Computed values

HSE06 with spin–orbit coupling run on NiSiTe (Pca2_1) finished: undoped Seebeck coefficient (a, 300 K) = 37 μV/K, undoped Seebeck coefficient (a, 600 K) = 60 μV/K, undoped Seebeck coefficient (a, 900 K) = 68 μV/K, undoped Seebeck coefficient (b, 300 K) = 40 μV/K, undoped Seebeck coefficient (b, 600 K) = 72 μV/K, undoped Seebeck coefficient (b, 900 K) = 85 μV/K
r²SCAN run on Sr2Pt2In3Sn (Cm) finished: states at Fermi level with spin-orbit coupling = 0.39 per eV per atom
r²SCAN run on Sc4Pt2Ag (R-3m) finished: electrons per atom (filled shells, Sc 3d) = 1.8, band centre from the Fermi level (filled shells, Sc 3d) = -2.19 eV, electrons per atom (filled shells, Pt 5d) = 9.0, band centre from the Fermi level (filled shells, Pt 5d) = -3.96 eV, electrons per atom (filled shells, Ag 4d) = 9.7, band centre from the Fermi level (filled shells, Ag 4d) = -5.64 eV
HSE run on zinc blende boron monoarsenide, C–Si defect pair (C_As–Si_B) finished: net spin moment (charge 0) = 0 μB
r²SCAN run on BaNi6Ga4 (P-6m2) finished: nearest neighbours (Ni–Ga) = 2.41 Å, nearest neighbours (Ba–Ga) = 3.12 Å
r²SCAN run on Ti5W (P-62m) finished: net spin moment (with spin-orbit coupling) = 0.80 μB per formula unit
r²SCAN run on Ni2Pt (Immm) finished: electrons per atom (filled shells, Ni 3d) = 8.8, band centre from the Fermi level (filled shells, Ni 3d) = -2.18 eV, electrons per atom (filled shells, Pt 5d) = 9.0, band centre from the Fermi level (filled shells, Pt 5d) = -3.96 eV
r²SCAN run on Au3Ca2Pd2 (C2/m) finished: nearest neighbours (Pd–Au) = 2.71 Å, nearest neighbours (Ca–Pd) = 2.85 Å
PET-MAD-S 1.6 (machine-learned potential) run on Ag2PbSeTe2 (Cmc2_1) finished: volume = 32.6 Å³/atom
r²SCAN run on MgNi3Zn2 (P4/mmm) finished: elastic constant (C11) = 205 GPa, elastic constant (C12) = 82.2 GPa, elastic constant (C13) = 122 GPa, elastic constant (C33) = 165 GPa, elastic constant (C44) = 108 GPa, elastic constant (C66) = 82.1 GPa
Boltzmann equation in r2SCAN+rVV10 run on ordered InSb0.5As0.5 (I-42d) (remark: without scattering by electrons) finished: ratio of the best direction's lattice thermal conductivity to the worst's at 300 K by the Boltzmann equation in r2SCAN = 1.05, lattice thermal conductivity in its worst direction at 300 K by the Boltzmann equation in r2SCAN = 12.14 W/(m K), mean lattice thermal conductivity at 300 K by the Boltzmann equation in r2SCAN = 12.55 W/(m K)
HSE run on KO2Tm (R-3m) (remark: 4f levels left out) finished: calculated least direct gap = 5.72 eV, calculated band gap with spin-orbit coupling = 5.64 eV
r²SCAN run on pyrite-type rhodium ditelluride finished: volume = 22.9 Å³/atom [experimental value: volume 22.27 Å³/atom (diffraction)]
GGA-PBEsol run on BeHg4Te5 (I-4), +0.8% biaxial strain in the (001) plane finished: volume = 31.7 Å³/atom
r²SCAN run on Mg6Ir (Cmcm), (001) surface, ending in half a plane of Mg over Mg finished: surface energy = 1.02 J/m2
r²SCAN run on ordered ZnGe0.5Si0.5As2 (I-42m), at 300 K finished: lattice thermal conductivity = 23 W/(m K), isotopically pure lattice thermal conductivity = 24 W/(m K), lattice thermal conductivity in 100 nm grains = 8.6 W/(m K), lattice thermal diffusivity = 13 mm²/s, isochoric heat capacity = 1.73 MJ/(m³ K), heat capacity weighted anharmonic linewidth percent of frequency = 0.58
HSE run on AlCo3W2 (Cmmm), -3.6% biaxial strain in the (001) plane, other dimensions held finished: density of states within about 0.2 eV of the Fermi level = 0.348 states/eV per atom, energy relative to the unstrained cell = 69.69 meV/atom, mean in-plane stress, positive in tension = -27.69 GPa
r²SCAN run on Ba3LaIrO6 (R-3c) finished: elastic constant (C11) = 153 GPa, elastic constant (C12) = 72.3 GPa, elastic constant (C13) = 69.8 GPa, elastic constant (C33) = 219 GPa, elastic constant (C44) = 51.4 GPa, elastic constant (C14) = 5.9 GPa
r2SCAN shifted to the HSE06 gap run on F2K5O4V (Amm2) finished: refractive index at long wavelengths = 1.60, electronic permittivity = 2.56, refractive index at 589 nm = 1.62, birefringence at long wavelengths = 0.006, birefringence at 589 nm = 0.007, Abbe number = 35
r2SCAN+rVV10 run on InBF4 (Pnma), (211) surface (remark: perhaps lowered by a distortion) finished: surface energy = 0.17 J/m2
r2SCAN+U and HSE06 run on C4CaCo3O12 (P1) (remark: signs depend on the cell's orientation) finished: piezoelectric strain coefficient (d31) = -0.3 pC/N, piezoelectric strain coefficient (d32) = 0.2 pC/N, piezoelectric strain coefficient (d33) = -0.6 pC/N, piezoelectric strain coefficient (d34) = 8.3 pC/N, piezoelectric strain coefficient (d35) = -8.5 pC/N, piezoelectric strain coefficient (d36) = -1.7 pC/N
r2SCAN+rVV10 with HSE06 band edges run on HgTe3Zn2 (Cc), La dopant on a Hg site, in the growth that favours it most (remark: further charges may be stable) finished: formation energy with Fermi level in mid gap = 2.00 eV
the RPA on formation and cohesion (on r2SCAN's orbitals) run on Os5AlSi4 (P4/mmm) finished: cohesive energy by the RPA = 6.78 eV per atom, formation energy by the RPA = -0.328 eV per atom
r²SCAN run on AuNb4Ta3 (Pmmm) finished: formation energy = -0.03 eV/atom